Computed values

Crystal & Space group & Functional & Remark & Formation energy [eV/atom] & lab value \\
\hline
Bi2Si2O7 & C2/m, No. 12 & r2SCAN & - & -2.24 & - \\
Pb2GeF8 & C2/m, No. 12 & r2SCAN & - & -2.64 & - \\
BaH2 & Pnma & MS2 & - & -0.65 & formation enthalpy = -178.7 kJ/mol, or -0.6174 eV/atom (298 K, standard enthalpy quoted from the National Bureau of Standards tables) \\
FeSi-type OsSi & P213 & rev-vdW-DF2 & - & -0.32 & formation enthalpy = -65.2 kJ/mol, or -0.338 eV/atom (298 K) \\
BeAs2O6 & P-31m & HSE06 & - & -1.34 & - \\
LaZnAl & Pnma & r2SCAN & - & -0.48 & - \\
beta1-trinickel silicide & - & HSE06 & - & -0.40 & formation enthalpy = -149 kJ/mol, or -0.386 eV/atom (298 K) \\
CaRe9Ru50 & P-62m, No. 189 & PBEsol & - & 0.00 & - \\
Nb4Cr2Si5 & Ibam, No. 72 & r2SCAN & - & -0.53 & - \\
Sr2RuRhGe2 & P-4m2 & PBEsol+SOC & doubtful: it includes the strain energy of another functional's geometry & -0.60 & - \\
Sr5Mg2Sb5F & Cmcm, No. 63 & r²SCAN+rVV10 & - & -1.47 & - \\
double perovskite barium zinc tungstate & - & r²SCAN0 & - & -2.70 & - \\
TiIr2Zn & Fm-3m, No. 225 & r2SCAN & - & -0.80 & - \\
Hf3MoAl2 & P-3m1, No. 164 & r2SCAN & - & -0.38 & - \\
La2Co2Ni & C2/m, No. 12 & r2SCAN & - & -0.07 & - \\
theta-Fe4Al13 & C2/m & r2SCAN & - & -0.22 & - \\
thallium antimony telluride & R-3m, No. 166 & r²SCAN+rVV10 & - & -0.25 & - \\
HCdOF & Pmn2_1, No. 31 & r²SCAN-L & doubtful: it includes the strain energy of another functional's geometry & -1.64 & - \\
CuHg2AlSe4 & I-42m, No. 121 & PET-OMat-S (machine-learned potential) & - & -0.40 & - \\
Rb2CrI5 & Cm, No. 8 & r²SCAN+U+rVV10 & - & -1.07 & - \\
tantalum diphosphide & C2/m, No. 12 & r2SCAN & - & -0.75 & - \\
orthorhombic beryllium silicon nitride & Pna2_1, No. 33 & revPBE+D3 & - & -1.27 & - \\
Fe2RuZn3 & P4/mmm, No. 123 & r2SCAN & - & 0.08 & - \\
Ba2ZnRhO6 & Fm-3m, No. 225 & r2SCAN & - & -1.90 & - \\
Rb3LiU2Te6 & C2/m, No. 12 & r²SCAN+rVV10 & - & -1.19 & - \\
BaSnSb2S6 & C2/c, No. 15 & r2SCAN & - & -0.72 & - \\
LaNiIn4 & Pmma, No. 51 & r2SCAN & - & -0.40 & - \\
MnFe2CoPt4 & P4/mmm, No. 123 & r2SCAN & - & -0.40 & - \\
Li2Ca3Ga9 & Immm, No. 71 & r2SCAN & - & -0.51 & - \\
Ni3Rh4Si & I4/mmm, No. 139 & r2SCAN & - & -0.21 & - \\
titanium diantimonide & I4/mcm, No. 140 & r²SCAN+rVV10 & - & -0.45 & - \\
LuIrB4 & Pbam, No. 55 & r2SCAN & - & -0.65 & - \\